Simulation summary

In the lab, NO2 (solid, Im-3) at ambient pressure shows a density of 1.979 g/cm³ (78 K). In the lab, NO2 (Im-3) at ambient pressure shows a = 7.694 Å (single crystal, 20 K, single-crystal neutron diffraction).
Q: What does HSE06+D3 give for NO₂ [Im-3, No. 204] (at 3 GPa)?
A: The lattice constant a is 7.394 Å, the density is 2.268 g/cm³, the mean distance to the nearest neighbour is 1.186 Å, the shortest distance from O to its first shell of neighbours is 1.186 Å, the longest distance from O to its first shell of neighbours is 1.186 Å and the change in volume is -15.89 %.

Task: estimate the r2SCAN0 result for BaLa₂In₂Se₇ [Pbam, No. 55].
Answer: lattice constant a 12.209 Å, lattice constant b 13.030 Å and lattice constant c 4.208 Å

Q: What does r2SCAN give for Ca₂PdAu₃In₂ [P3m1, No. 156]?
A: The lattice constant a is 4.696 Å and the lattice constant c is 9.122 Å.

Task: estimate the r2SCAN result for B substituting for N in Sc4NS [C2/m] (1 in 6).
Answer: lattice constant a 11.05 Å, lattice constant b 3.405 Å, lattice constant c 6.063 Å, mean distance from the doped site to its 6 nearest neighbours 2.357 Å and change in volume per atom 1.569 %

In the lab, InN (P63mc) shows a = 3.533, c = 5.693 Å (300 K).
Q: What does r2SCAN give for hexagonal InN?
A: The lattice constant a is 3.547 Å and the lattice constant c is 5.723 Å.

Q: What does r2SCAN give for a Cd dopant on a Hg site (site 1 of 2) in MgHg₃Te₄ [I-42m, No. 121] (1/12 substitution)?
A: The lattice constant a is 6.551 Å, the lattice constant c is 13.06 Å, the mean distance from the doped site to its 4 nearest neighbours is 2.838 Å and the change in volume per atom is -0.038 %.

Task: estimate the rVV10 result for BaAl4Se7 [Pc].
Answer: lattice constant a 7.744 Å, lattice constant b 6.609 Å, lattice constant c 14.876 Å and cell angle β 121.18 degrees

Q: What does r2SCAN give for Ti₂AlO [P6₃/mmc, No. 194]?
A: The lattice constant a is 2.893 Å, the lattice constant c is 14.13 Å, the density is 4.498 g/cm³ and the mean distance to the nearest neighbour is 2.291 Å.

Task: estimate the PBEsol result for a two-dimensional structure of CoCl₃.
Answer: lattice constant a 5.682 Å and height between the outermost atoms 2.489 Å

When BiPS4 (Ibca) is measured, a = 10.601, b = 11.112, c = 19.661 Å (diffraction, on the paper's own axes).
Q: What does r2SCAN+D4 give for BiPS4 [Ibca]?
A: The lattice constant a is 11.089 Å, the lattice constant b is 10.600 Å and the lattice constant c is 19.596 Å.

In experiments on BaAu2P4 (Fddd), a = 6.517, b = 8.867, c = 21.844 Å (293 K, diffraction, on the paper's own axes).
Q: What does HSE06 give for BaAu₂P₄ [Fddd, No. 70]?
A: The lattice constant a is 6.401 Å, the lattice constant b is 9.106 Å, the lattice constant c is 22.49 Å, the density is 6.638 g/cm³, the mean distance to the nearest neighbour is 2.416 Å and the shortest distance from Au to its first shell of neighbours is 2.363 Å.

Experimentally, BaNiSn3 (I4mm) has a = 4.82 Å (single crystal, single-crystal X-ray diffraction).
Task: estimate the r2SCAN result for BaNiSn₃ [I4mm, No. 107].
Answer: lattice constant a 4.830 Å, lattice constant c 10.98 Å, density 7.157 g/cm³, mean distance to the nearest neighbour 2.767 Å, shortest distance from Ni to its first shell of neighbours 2.551 Å and longest distance from Ni to its first shell of neighbours 2.612 Å

When CsBi4Te6 (C2/m) is measured, a = 51.92, b = 4.402, c = 14.512 Å (single crystal, 293 K, single-crystal X-ray diffraction, on the paper's own axes).
Q: What does rVV10 give for CsBi₄Te₆ [C2/m, No. 12]?
A: The lattice constant a is 52.901 Å, the lattice constant b is 4.492 Å, the lattice constant c is 14.625 Å and the cell angle β is 101.42 degrees.

Q: What does PBEsol give for CdS [P1, No. 1]?
A: The lattice constant a is 4.120 Å, the lattice constant b is 4.120 Å and the lattice constant c is 20.30 Å.

As measured, LuFeO3 (Pnma) has a = 5.215, b = 5.554, c = 7.564 Å (orthorhombic perovskite, Pbnm setting, powder XRD, on the paper's own axes).
Q: What does r2SCAN+D4 give for orthorhombic LuFeO3 [Pnma]?
A: The lattice constant a is 5.544 Å, the lattice constant b is 7.541 Å and the lattice constant c is 5.176 Å.

Task: estimate the r2SCAN+D3(BJ) result for a Cl dopant on a Se site (next to 3 Pt) in SnPt₃S₄Se₄ [P-3m1, No. 164] (6.25% Cl substitution).
Answer: lattice constant a 3.655 Å, lattice constant c 21.73 Å, mean distance from the doped site to its 3 nearest neighbours 2.538 Å and change in volume per atom 0.295 %

Task: estimate the r2SCAN result for a Ge dopant on a S site (3-fold site) in chalcostibite CuSbS₂ [Pnma, No. 62] (1/16 substitution).
Answer: lattice constant a 6.120 Å, lattice constant b 3.759 Å, lattice constant c 14.62 Å, mean distance from the doped site to its 3 nearest neighbours 2.512 Å and change in volume per atom 0.122 %

Q: What does HSE06 give for K4AuCl3 [Pm-3m]?
A: The lattice constant a is 6.479 Å, the density is 2.807 g/cm³, the mean distance to the nearest neighbour is 3.239 Å and the mean distance from K to its 6 nearest neighbours is 3.239 Å.

In the lab, Zn2PN3 (Cmc21) shows a = 9.378, b = 5.477, c = 4.924 Å (powder X-ray diffraction, on the paper's own axes).
Q: What does r2SCAN give for Zn₂PN₃ [Cmc2₁, No. 36]?
A: The lattice constant a is 9.334 Å, the lattice constant b is 5.454 Å and the lattice constant c is 4.937 Å.

Measurements on FeGe2 (I4/mcm) find a = 5.9, c = 4.94 Å (tetragonal).
Task: estimate the vdW-DF2 result for CuAl2-type FeGe₂.
Answer: lattice constant a 6.167 Å and lattice constant c 5.145 Å

Q: What does r2SCAN give for V₇Pd [I4/mmm, No. 139]?
A: The lattice constant a is 4.229 Å, the lattice constant c is 11.98 Å, the density is 7.173 g/cm³ and the mean distance to the nearest neighbour is 2.551 Å.

Task: estimate the r2SCAN result for Sc₃HfAl₈ [Cm, No. 8].
Answer: lattice constant a 9.207 Å, lattice constant b 5.316 Å and lattice constant c 9.213 Å

When unstrained TaPd3 (TiAl3 type (DO22), I4/mmm) is measured, a = 3.89 Å.
Task: estimate the r2SCAN result for TiAl3-type TaPd₃ (biaxially strained by +1.5% in the (001) plane).
Answer: lattice constant a 3.954 Å, lattice constant c 7.877 Å, density 13.49 g/cm³, mean distance to the nearest neighbour 2.790 Å, shortest distance from Pd to its first shell of neighbours 2.790 Å and longest distance from Pd to its first shell of neighbours 2.796 Å

Task: estimate the PBEsol result for an O dopant on a F site in PdPbF₆ [R-3, No. 148] (1/24 substitution).
Answer: lattice constant a 5.353 Å, lattice constant c 14.96 Å, mean distance from the doped site to its nearest neighbour 1.861 Å and change in volume per atom -3.786 %

Task: estimate the PBEsol result for Ti₃Co₄Ni₂Al₃ [P4mm, No. 99].
Answer: lattice constant a 2.870 Å and lattice constant c 17.67 Å

In experiments on UB4 (P4/mbm), a = 7.075, c = 3.979 Å (UB4 type, X-ray diffraction).
Task: estimate the rVV10 result for UB₄ [P4/mbm, No. 127].
Answer: lattice constant a 7.061 Å and lattice constant c 3.986 Å

As measured, WO3 (monoclinic, P21/c) has a = 7.297, b = 7.528, c = 7.68 Å (powder, P21/n setting, XRD Rietveld refinement, on the paper's own axes).
Task: estimate the PBEsol result for γ-WO₃ (+3% [010] uniaxial strain) (remark: doubtful: the cells may differ in a second way, such as a distortion that only some of them made, so their differences needn't come from the stated change).
Answer: lattice constant a 7.466 Å, lattice constant c 10.75 Å, shortest distance from W to its first shell of neighbours 1.778 Å, longest distance from W to its first shell of neighbours 2.110 Å and mean transverse strain -0.501 %

Q: What does r2SCAN0 give for YCd₄O(BO₃)₃ [Cm, No. 8]?
A: The lattice constant a is 7.881 Å, the lattice constant b is 15.655 Å, the lattice constant c is 3.472 Å and the cell angle β is 100.04 degrees.

Q: What does HSE06 give for CaBi2O6 [P-31m]?
A: The lattice constant a is 5.513 Å, the lattice constant c is 5.045 Å, the density is 6.928 g/cm³, the mean distance to the nearest neighbour is 2.134 Å, the shortest distance from Bi to its first shell of neighbours is 2.097 Å and the longest distance from Bi to its first shell of neighbours is 2.097 Å.

Task: estimate the r2SCAN result for InGa2B2As5 [R3m] (at 1.5 GPa).
Answer: lattice constant a 3.796 Å, lattice constant c 47.54 Å, density 5.462 g/cm³ and mean distance to the nearest neighbour 2.241 Å

Task: estimate the r2SCAN result for MgTlBiCl6 [P312].
Answer: lattice constant a 6.830 Å, lattice constant c 6.941 Å, density 3.851 g/cm³, mean distance to the nearest neighbour 2.622 Å, shortest distance from Bi to its first shell of neighbours 2.724 Å and longest distance from Bi to its first shell of neighbours 2.724 Å

Task: estimate the PBEsol result for Fe₂AsBr [R3m, No. 160] (remark: not the ground state).
Answer: lattice constant a 3.120 Å, lattice constant c 23.55 Å, density 6.687 g/cm³ and mean distance to the nearest neighbour 2.336 Å